Computed values

As measured, unstrained Au3In (Pmmn) has a volume of 17.98 Å³/atom (diffraction). With MACE-MPA-0 (machine-learned potential), we obtain for Au3In (Pmmn) (+1.5% biaxial strain in the (001) plane) a volume of 19.2 Å³ per atom. Measurements on BiTaO4 (P-1) find a band gap of 3.06 eV (powder, UV-vis diffuse reflectance). Calculations on orthorhombic BiTaO4 with DFT-HSE06 yield a theoretical least direct gap of 4.49 eV. Calculations on Ba12Rh5Ag (C2/m, monoclinic) with r2SCAN+rVV10 yield a field gradient Vzz (Ag) of -4.19 ×10²¹ V/m² and a field gradient's asymmetry (Ag) of 0.04. Calculations on Cu2In2TeS3 (C2, monoclinic) (at 300 K) with DFT-r2SCAN yield a frequency below which heat is carried (50%) of 34 cm-1 and a frequency below which heat is carried (90%) of 59 cm-1. Calculations on C8H7KO2S (P21/c, monoclinic) with r2SCAN+rVV10 yield a formation energy of -0.32 eV per atom. Calculations on the interface between Al(001) and YAlO3(100) with r2SCAN+rVV10 (remark: this method failed a lab check: a work of adhesion's change between two substrates) yield a work of separation of 1.35 J/m², a work of adhesion (at most twice the metal's surface energy) of 1.35 J/m² and a contact angle of 83 degrees. Calculations on Sc2RhPt3Si4 (P-4m2) with DFT-r2SCAN yield a plasma frequency of 4.36 eV, a rms Fermi velocity of 5.50 ×10⁵ m/s, a resistivity times mean free path of 14.7 ×10⁻¹⁶ Ω m², a lowest plasma frequency of 4.28 eV, a highest plasma frequency of 4.50 eV and a resistivity times mean free path along best axis of 14.6 ×10⁻¹⁶ Ω m². Calculations on a F-on-O substitution neighboring a Cl-on-O substitution (F_O–Cl_O) in wurtzite ZnO (P63mc, hexagonal) with DFT-r2SCAN yield a binding energy (positive if they attract) (Cl_O(+1) + F_O(+1) → Cl_O–F_O(+2)) of -0.43 eV. With SevenNet-l3i5 (machine-learned potential), we obtain for HfPdNiAl (F-43m, cubic) a lowest optical phonon at the zone centre (negative if imaginary) of 31.83 cm⁻¹. Calculations on C10H18CdO9 (C2/c) with r2SCAN+rVV10 yield a bulk over shear modulus of 1.99, a longitudinal sound speed of 3.77 km/s, a transverse sound speed of 2.07 km/s, a mean sound speed of 2.30 km/s, a Debye temperature of 332 K and a minimum lattice thermal conductivity of 1.0 W/(m K). With r2SCAN+rVV10 with HSE06 band edges, we obtain for a S-on-Cd antisite (S_Cd) in HgCd2S3 (Cmc21, orthorhombic) (in the growth that favours it most) (remark: further charges may be stable) a formation energy with Fermi level in mid gap of 1.79 eV. Calculations on K2CaCl6 (C2/m, monoclinic) with r2SCAN+rVV10 shifted to the HSE06 gap yield a theoretical onset above band gap of 0.02 eV, an onset of direct absorption at 10 per μm of 4.09 eV, a direct absorption at 589 nm of 0.00 per μm and an efficiency of an ideal solar cell 0.5 μm thick by direct absorption of 0.0 %. With DFT-PBEsol, we obtain for Al5P3As2 (R3m, rhombohedral) a volume of 21.4 Å³ per atom. Calculations on mobile electrons in ScRhF6 (R-3, rhombohedral) with PBEsol on HSE06 bands (remark: The power factor isn't converged with the carriers' mesh of wavevectors; At their thermal speed the carriers would travel less than 0.5 nm between collisions, so transport in bands, which the calculation assumes, doesn't hold) yield a density of states mass of all valleys at 300 K of 10 m_e, an effective density of states at 300 K of 82 ×10¹⁹ per cm³, a modelled Seebeck coefficient at 1e18 per cm3 at 300 K of -710 μV/K, a modelled highest power factor at 300 K of 12 μW/(cm K²), an electronic permittivity of 2.60 and a static permittivity of 6.4. Calculations on crystalline HfWC2 on amorphous Al2O3 with 7 O/nm² between them with DFT-r2SCAN (remark: a learned potential made the glass) yield a work function of the parted electrode of 4.884 eV. With DFT-r2SCAN, we obtain for W2CuAl5 (P4/mmm, tetragonal) a field gradient Vzz (Cu) of 3.76 ×10²¹ V/m², a field gradient's asymmetry (Cu) of 0.00, a quadrupole coupling size (Cu) of 20.0 MHz and a highest NQR line (Cu) of 9.99 MHz. Calculations on the neutral C interstitial (C_i) in WNi2 (P6/mmm, hexagonal) (36-atom cell) with DFT-r2SCAN yield a largest shift of a host atom of 0.098 Å. Calculations on Li10GeP2S12 (P42mc, tetragonal) with HSE12s yield a theoretical band gap of 3.21 eV. With r2SCAN+U, we obtain for BiMnO4 (P2/c) an energy above hull of 100 meV/atom, a density of 7.10 g/cm³ and a formation energy with spin-orbit coupling of -1.365 eV/atom. With DFT-HSE06, we obtain for Zr on La's site in amorphous LaAlO3 (mean over sites) (remark: this method missed its lab check; a learned potential made the glass; only 1 of 6 sites gave a value) a vertical level above valence band (charge 0 to -1) of 5.49 eV and a vertical level below conduction band (charge 0 to -1) of -0.12 eV. With DFT-r2SCAN, we obtain for SrLaN4 (C2, monoclinic) a mean Bader charge (Sr) of 1.50 e, a mean Bader charge (La) of 1.77 e and a mean Bader charge (N) of -0.82 e. With DFT-r2SCAN, we obtain for Sc2RuGa2 (C2/m, monoclinic) a reflectance (450 nm) of 47 %, a reflectance (550 nm) of 51 %, a reflectance (633 nm) of 55 % and a reflectance (650 nm) of 56 %. With PET-OMat-S (machine-learned potential), we obtain for the neutral C interstitial (C_i) in Y8GeAs3Te3 (R-3m, rhombohedral) (30-atom cell, from the pure elements) a formation energy of -0.33 eV. With PBEsol+D3(BJ), we obtain for a neutral Al monovacancy (V_Al) (site 1 of 4) in In2Al4AsSb5 (P1, triclinic) (24-atom cell, from the pure elements) a formation energy of 2.46 eV.